MnO(OH) [Pna21] by r2SCAN+rVV10 => maximum local moment m_max 3.36 μB, saturation magnetic polarisation Js 1.44 T, ferromagnetic stabilization energy relative to the lowest competing magnetic order 4 meV per magnetic atom
Mn2FeNi [P4mm, no. 99] by r2SCAN => maximum local moment m_max 3.70 μB, saturation magnetic polarisation Js 0.00 T, absolute spin polarisation at the Fermi level 0.0 %, ferromagnetic stabilization energy relative to the lowest competing magnetic order -108 meV per magnetic atom
Cs2InCrI6 [Fm-3m, no. 225] by r2SCAN => maximum local moment m_max 3.35 μB, saturation magnetic polarisation Js 0.00 T, ferromagnetic stabilization energy relative to the lowest competing magnetic order -58 meV per magnetic atom
NaFeF4 [Cmcm] by r2SCAN+U (remark: the magnetic order is undecided) => maximum local moment m_max 3.86 μB, saturation magnetic polarisation Js 0.62 T, ferromagnetic stabilization energy relative to the lowest competing magnetic order 0.0 meV per magnetic atom
sodium ferrite (NaFeO2) [P2_1/c, no. 14] by r2SCAN+U => maximum local moment m_max 3.69 μB, saturation magnetic polarisation Js 0.00 T, ferromagnetic stabilization energy relative to the lowest competing magnetic order -284 meV per magnetic atom; vs measured: NaFeO2 (R-3m): saturation moment per atom = 1.25 μB (in a saturating field, pulsed-field magnetization to 25 T); NaFeO2 (β, Pna21): ordered moment = 4.2 μB (for Fe, 290 K)
RaAc3 [Pm-3m, no. 221] by r2SCAN (remark: the magnetic order is undecided) => maximum local moment m_max 0.10 μB, saturation magnetic polarisation Js 0.04 T, absolute spin polarisation at the Fermi level 11 %, ferromagnetic stabilization energy relative to the lowest competing magnetic order 1 meV per magnetic atom
LiFeAlF6 [C2, no. 5] by r2SCAN+U (remark: the magnetic order is undecided) => maximum local moment m_max 3.53 μB, saturation magnetic polarisation Js 0.00 T, ferromagnetic stabilization energy relative to the lowest competing magnetic order 0.0 meV per magnetic atom
NiMnTeO6 [P312] by r2SCAN+U => maximum local moment m_max 2.57 μB, saturation magnetic polarisation Js 0.00 T, ferromagnetic stabilization energy relative to the lowest competing magnetic order -4 meV per magnetic atom
Ca3Mn2Ge3O12 garnet [I4_1/a, no. 88] by r2SCAN+U => maximum local moment m_max 3.38 μB, saturation magnetic polarisation Js 0.00 T, ferromagnetic stabilization energy relative to the lowest competing magnetic order -2 meV per magnetic atom
Mn4F15 [C2, no. 5] by r2SCAN+rVV10 (remark: the magnetic order is undecided) => maximum local moment m_max 2.89 μB, saturation magnetic polarisation Js 0.68 T, ferromagnetic stabilization energy relative to the lowest competing magnetic order 0.0 meV per magnetic atom
NiMnF4 [P2, no. 3] by r2SCAN+U => maximum local moment m_max 4.24 μB, saturation magnetic polarisation Js 0.81 T, ferromagnetic stabilization energy relative to the lowest competing magnetic order -20 meV per magnetic atom
ZnNbF6 [Fm-3m, no. 225] by r2SCAN (remark: the magnetic order is undecided) => maximum local moment m_max 0.48 μB, saturation magnetic polarisation Js 0.00 T, ferromagnetic stabilization energy relative to the lowest competing magnetic order 0.0 meV per magnetic atom
CaCu5-type LaNi5 [P6/mmm] by PBEsol (remark: the magnetic order is undecided) => maximum local moment m_max 0.33 μB, saturation magnetic polarisation Js 0.18 T, absolute spin polarisation at the Fermi level 25 %, ferromagnetic stabilization energy relative to the lowest competing magnetic order 3 meV per magnetic atom
Pd2FeSn [Fm-3m, no. 225] by r2SCAN (remark: the magnetic order is undecided) => maximum local moment m_max 3.30 μB, saturation magnetic polarisation Js 0.63 T, absolute spin polarisation at the Fermi level 40 %, ferromagnetic stabilization energy relative to the lowest competing magnetic order 4 meV per magnetic atom
Sr2FePtO6 [P4mm, no. 99] by r2SCAN+U => maximum local moment m_max 3.75 μB, saturation magnetic polarisation Js 0.00 T, absolute spin polarisation at the Fermi level 0.0 %, ferromagnetic stabilization energy relative to the lowest competing magnetic order -8.2 meV per magnetic atom
Na6PdI6Br2 [Fm-3m] by r2SCAN+rVV10 => maximum local moment m_max 1.00 μB, saturation magnetic polarisation Js 0.00 T, ferromagnetic stabilization energy relative to the lowest competing magnetic order -27 meV per magnetic atom
BaEuS6 [P-4] by r2SCAN (remark: the magnetic order is undecided) => maximum local moment m_max 6.85 μB, saturation magnetic polarisation Js 0.44 T, ferromagnetic stabilization energy relative to the lowest competing magnetic order 1 meV per magnetic atom
MnRh2TiTe2 [I-42d, no. 122] by r2SCAN => maximum local moment m_max 4.27 μB, saturation magnetic polarisation Js 0.00 T, ferromagnetic stabilization energy relative to the lowest competing magnetic order -30 meV per magnetic atom
LiNi3O6 [R3, no. 146] by r2SCAN+U => maximum local moment m_max 1.74 μB, saturation magnetic polarisation Js 0.39 T
ZnCr2O2Cl4 [Cm] by r2SCAN+rVV10 (remark: the magnetic order is undecided) => maximum local moment m_max 2.43 μB, saturation magnetic polarisation Js 0.41 T, ferromagnetic stabilization energy relative to the lowest competing magnetic order 0.0 meV per magnetic atom
KCoO2 [Pna21] by r2SCAN => maximum local moment m_max 2.53 μB, saturation magnetic polarisation Js 0.00 T, ferromagnetic stabilization energy relative to the lowest competing magnetic order -284 meV per magnetic atom
Mn7O6F2 [Imm2] by r2SCAN+U => maximum local moment m_max 4.18 μB, saturation magnetic polarisation Js 0.29 T, ferromagnetic stabilization energy relative to the lowest competing magnetic order -116 meV per magnetic atom
V3BrCl5 [Cm, no. 8] by r2SCAN => maximum local moment m_max 2.45 μB, saturation magnetic polarisation Js 0.00 T, ferromagnetic stabilization energy relative to the lowest competing magnetic order -13 meV per magnetic atom
LaFeF6 [P3] by r2SCAN+U => maximum local moment m_max 4.07 μB, saturation magnetic polarisation Js 0.00 T, ferromagnetic stabilization energy relative to the lowest competing magnetic order -1 meV per magnetic atom
Cs2PbCrCl6 [I4/mmm] by r2SCAN+U+rVV10 (remark: the magnetic order is undecided) => maximum local moment m_max 3.45 μB, saturation magnetic polarisation Js 0.00 T, ferromagnetic stabilization energy relative to the lowest competing magnetic order -1 meV per magnetic atom
niobium(III) chloride (NbCl3) [P-62m, no. 189] by rev-vdW-DF2 => maximum local moment m_max 0.51 μB, saturation magnetic polarisation Js 0.00 T, ferromagnetic stabilization energy relative to the lowest competing magnetic order -14 meV per magnetic atom
NiTeO4 [P2_12_12, no. 18] by r2SCAN+U => maximum local moment m_max 1.69 μB, saturation magnetic polarisation Js 0.00 T, ferromagnetic stabilization energy relative to the lowest competing magnetic order -7 meV per magnetic atom
chromium selenide bromide (CrSeBr) [P3m1, no. 156] by PBE => maximum local moment m_max 2.86 μB, saturation magnetic polarisation Js 0.43 T, ferromagnetic stabilization energy relative to the lowest competing magnetic order 0.2 meV per magnetic atom
KCu2Mo2Cl9 [P1, no. 1] by r2SCAN => maximum local moment m_max 1.80 μB, saturation magnetic polarisation Js 0.00 T, ferromagnetic stabilization energy relative to the lowest competing magnetic order -144 meV per magnetic atom
Ti3Ge [Cmcm, no. 63] by r2SCAN (remark: the magnetic order is undecided) => maximum local moment m_max 0.31 μB, saturation magnetic polarisation Js 0.00 T, absolute spin polarisation at the Fermi level 0.0 %, ferromagnetic stabilization energy relative to the lowest competing magnetic order -1 meV per magnetic atom
KTl [P-6, no. 174] by r2SCAN (remark: the magnetic order is undecided) => maximum local moment m_max 0.60 μB, saturation magnetic polarisation Js 0.02 T, absolute spin polarisation at the Fermi level 63 %
EuCu3O4 [Pm-3n, no. 223] by r2SCAN => maximum local moment m_max 6.20 μB, saturation magnetic polarisation Js 0.00 T, absolute spin polarisation at the Fermi level 0.0 %, ferromagnetic stabilization energy relative to the lowest competing magnetic order -102 meV per magnetic atom